{"formula": "TmNbO4", "sg": "C2/c", "xc": "HSE", "remark": "4f levels left out", "theoretical lowest direct bandgap [eV]": 5.39}
{"formula": "Cs2Cd2AsP", "sg": "P4mm", "xc": "HSE", "theoretical lowest direct bandgap [eV]": 1.00, "theoretical band gap with SOC [eV]": 0.87}
{"formula": "Cr2O3", "sg": "R-3c", "xc": "r²SCAN+U", "theoretical lowest direct bandgap [eV]": 3.10, "lab value": "Cr2O3 (corundum, R-3c): smallest direct gap = 3.2 eV (film, 300 K, UV-Vis-IR absorption)"}
{"formula": "Pb5S2I6", "sg": "C2/m", "xc": "HSE", "theoretical lowest direct bandgap [eV]": 2.55, "lab value": "band gap = 1.73 eV (diffuse reflectance)"}
{"formula": "Tl3U2NpS6", "sg": "C2/m", "xc": "HSE", "theoretical lowest direct bandgap [eV]": 0.81}
{"formula": "Pb4Zr2Ta2O13", "sg": "P1", "xc": "HSE", "theoretical lowest direct bandgap [eV]": 3.42, "theoretical band gap with SOC [eV]": 2.73, "theoretical smallest direct gap including spin–orbit coupling (SOC) [eV]": 3.29}
{"formula": "CaTiSiO5", "sg": "C2/c", "xc": "r²SCAN+rVV10", "theoretical lowest direct bandgap [eV]": 3.59}
{"formula": "In6S7", "sg": "P21/m", "xc": "BLYP", "theoretical lowest direct bandgap [eV]": 0.66, "lab value": "band gap = 0.64 eV (single crystal, electrical conductivity and Hall coefficient against temperature)"}
{"formula": "delta-Ce11O20", "xc": "HSE", "theoretical lowest direct bandgap [eV]": 0.08}
{"formula": "KOsCl2F6", "sg": "Pmmn", "xc": "HSE", "theoretical lowest direct bandgap [eV]": 3.70}
{"formula": "GaSF", "sg": "Pmn21", "xc": "HSE", "theoretical lowest direct bandgap [eV]": 4.87, "theoretical band gap with SOC [eV]": 4.79}
{"formula": "C7H3N4I", "sg": "P21", "xc": "HSE", "theoretical lowest direct bandgap [eV]": 3.60, "theoretical band gap with SOC [eV]": 3.43, "theoretical smallest direct gap including spin–orbit coupling (SOC) [eV]": 3.59}
{"formula": "K3Pu2ZrSe6", "sg": "C2/m", "xc": "HSE", "theoretical lowest direct bandgap [eV]": 0.27}
{"formula": "CdInF3", "sg": "Pnma", "xc": "HSE", "theoretical lowest direct bandgap [eV]": 3.49, "mass density [g cm⁻³]": 5.36, "E_hull (compound itself excluded from the hull) [meV/atom]": 101}
{"formula": "AgReO4", "sg": "I41/a", "xc": "GW (G0W0@r²SCAN)", "theoretical lowest direct bandgap [eV]": 4.28, "spectral weight of the quasiparticle peak at the VBM": 0.74, "renormalisation factor Z at the conduction-band minimum": 0.79, "theoretical band gap with SOC [eV]": 4.06, "theoretical smallest direct gap including spin–orbit coupling (SOC) [eV]": 4.19}
{"formula": "NaLaSn2Se4", "sg": "P2/m", "xc": "HSE", "theoretical lowest direct bandgap [eV]": 1.39, "theoretical band gap with SOC [eV]": 1.34, "theoretical smallest direct gap including spin–orbit coupling (SOC) [eV]": 1.34}